When the magnesium cadmium selenide MgCdSe2 (space group R3m, no. 160) is calculated with PBEsol (remark: without LO-TO splitting), the highest phonon wavenumber at q = 0 (without LO–TO splitting) is 278 cm^-1.
We ran PBEsol on NbWSi4 (space group Cmmm) and found that its softest optical mode frequency at q = 0 (negative if unstable) is 164.6 cm^-1, its electron-phonon coupling constant λ is 0.211 and its electron mean free path at 300 K is 14.20 nm.
We ran r2SCAN on ZrIr intermetallic (space group Pnma, no. 62) and found that its density is 12.82 g/cc, its formation energy with respect to competing phases is 19 meV atom⁻¹, its cohesive energy of the solid is 7.36 eV atom⁻¹ and its density of states at the Fermi level is 0.51 per eV per atom.
When Li4Fe3O7 (space group C2) is calculated with r2SCAN+U, the density is 3.37 g/cc and the formation energy with respect to competing phases is 73 meV atom⁻¹.
When rock-salt zirconium nitride is calculated with PBE, the near-Fermi-level density of states (DOS, window half-width ≈ 0.2 eV) is 0.337 states/eV per atom, the avg. Fermi velocity vF is 10.15 10⁵ m/s, the arithmetic mean of the Voigt and Reuss shear moduli is 149.8 GPa, the E_Hill is 374.5 GPa, the second-order elastic constant C11 is 529.7 GPa and the second-order elastic constant C12 is 110.5 GPa. Measurements on it find a shear modulus of 160 GPa, a Young's modulus of 510 GPa (fcc), a C11 of 471 GPa (rock salt) and a C12 of 88 GPa (rock salt).
We ran PBEsol on AlB2-type HfB2 (space group P6/mmm) and found that its mean atomic volume is 10 Å³/atom. Measurements on it find a volume of 9.90 Å³/atom (diffraction).
When alpha-aluminum hydride (3 GPa) is calculated with PBE, the mean atomic volume is 8 Å³/atom. As measured, AlH3 (Pnnm) at ambient pressure has a volume of 9.52 Å³/atom (293 K, diffraction).
We ran PBE on a neutral F vacancy (next to 2 Mg and 1 Zn) in MgZnF4 (space group Cmmm) (under -2% of biaxial strain in the (001) plane ({001} on the underlying tetragonal axes), 24-atom cell, from the pure elements) and found that its formation energy is 5.8 eV.
When Hf3IrGa5 intermetallic (space group P-62m, no. 189) is calculated with r2SCAN, the density is 11.74 g/cc, the formation energy with respect to competing phases is 17 meV atom⁻¹, the cohesive energy of the solid is 5.13 eV atom⁻¹ and the density of states at the Fermi level is 0.31 per eV per atom.
When CrNbOF5 (space group P1, no. 1) is calculated with r2SCAN+U, the ΔHf is -3.1 eV atom⁻¹.
We ran r2SCAN+rVV10 on BCN (space group Imm2, no. 44) and found that its total magnetic moment per atom is 0.0 μB per atom.
We ran LDA (VWN) on nickel monoboride (NiB) (space group Cmcm, no. 63) (6 GPa) and found that its near-Fermi-level density of states (DOS, window half-width ≈ 0.2 eV) is 0.274 states/eV per atom and its avg. Fermi velocity vF is 4.891 10⁵ m/s.
When the scandium iridium carbide ScIr3C (space group Pm-3m, no. 221) is calculated with r2SCAN, the energy width of the hyperbolic regime is 0.00 eV, the chroma √(a*² + b*²) is 6, the CIE 1976 lightness (L*) is 76, the a* value is -3, the CIELAB b* is -5 and the lowest plasma energy Ep over electric-field directions is 2.14 eV.
When aluminum chloride (AlCl3) (space group C2/m, no. 12) is calculated with derived from perturbation theory for the dielectric response (r2SCAN), the Δn (in-plane) is 0.001.
When phosphorus trifluoride (PF3) (space group P2_13, no. 198) is calculated with r2SCAN+D4, the density is 2.03 g/cc and the formation energy with respect to competing phases is 42 meV atom⁻¹.
We ran HSE06 (with PBE's spin-orbit coupling added) on the sodium bismuth oxide NaBiO2 (space group C2/c, no. 15) (gap: HSE06, wavelength: 589, thickness: 500) and found that its theoretical lowest direct gap minus fundamental gap (SOC included) is 0.01 eV.
When the lithium nickel oxide Li8Ni19O27 (space group R3m, no. 160) is calculated with r2SCAN+U, the ΔHf is -1.3 eV atom⁻¹.
We ran PBEsol on the scandium indium nitride ScIn3N4 (space group Pm-3m, no. 221) (remark: doubtful: the gap is so narrow that the bands may be crossed or inverted) and found that its theoretical energy gap is 0.1 eV.
We ran PBE+D3(BJ) on an isolated sheet of bismuth sulfide (Bi2S3) (2L, θ = 0°, S aligned over a deeper S atom) and found that its VBM depth below vacuum is 6.1 eV.
We ran r2SCAN on Ce2UO6 (space group P-3m1) and found that its mean atomic volume is 14 Å³/atom.
We ran r2SCAN on the barium copper selenide BaCu2Se2 (space group Pnma, no. 62) and found that its reaction energy ΔE_rxn for decomposition releasing Se(s) is 0.47 eV per Se atom and its mass of selenium liberated in step 1 relative to initial sample mass is 18.7 %.
When the potassium lithium antimonide K5Li5Sb2 (space group P-3m1, no. 164) is calculated with r2SCAN, the total magnetic moment per atom is 0.0 μB per atom.
When CaNiAsH2 (space group P-6m2, no. 187) is calculated with r2SCAN, the mean atomic volume is 12 Å³/atom.
When a sheet of LaYGeI2 (space group R3m) (1 layer) is calculated with LDA, the cleavage energy is 0.1 J/m^2.
We ran r2SCAN+rVV10 on the rubidium gold selenide RbAuSe3 (space group C2/c, no. 15) and found that its mean atomic volume is 31 Å³/atom.
We ran PBEsol on the niobium titanium vanadium oxide Nb2TiVO8 (space group Cm, no. 8) (uniaxial [010] strain of +0.75%) and found that its distance from vanadium to the furthest atom in its first coordination sphere is 2.185 Å and its mean transverse normal strain is -0.285 %.
We ran PW91 on 1T-ferrous chloride (space group P-3m1, no. 164) and found that its near-Fermi-level density of states (DOS, window half-width ≈ 0.2 eV) is 0.764 states/eV per atom, its avg. Fermi velocity vF is 1.597 10⁵ m/s, its spin polarization P close to the Fermi level is -100 % and its largest local magnetic moment (spin contribution) is 3.530 μ_B. Measurements on FeCl2 (rhombohedral, R-3m) find an ordered moment of 4.5 μB (for Fe, neutron diffraction).
We ran r2SCAN+rVV10 on Ba2AgO2Cl (space group R-3m, no. 166) and found that its density is 4.87 g/cc, its formation energy with respect to competing phases is 22 meV atom⁻¹ and its cohesive energy of the solid is 4.72 eV atom⁻¹.
When K3BC2N2 (space group Cm, no. 8) is calculated with r2SCAN, the total magnetic moment per atom is 0.0 μB per atom.
We ran PET-OMAD-S (machine-learned potential) on CdZnSSe (space group P3m1, no. 156) (lattice parameters set to HgZnSSe values) and found that its arithmetic mean of the Voigt and Reuss shear moduli is 21.59 GPa, its E_Hill is 57.49 GPa, its second-order elastic constant C11 is 82.18 GPa, its second-order elastic constant C12 is 42.57 GPa, its second-order elastic constant C13 is 38.25 GPa and its second-order elastic constant C33 is 110.9 GPa.
We ran r2SCAN+rVV10 on K2OsTaO6 (space group Imma) and found that its density is 6.34 g/cc and its cohesive energy of the solid is 5.76 eV atom⁻¹.
We ran PBEsol on the (111) facet of fcc copper (8.2 Å thick film) and found that its workfunction is 4.9 eV. In experiments on it, the work function is 4.89 eV (fcc, single crystal, (111) face).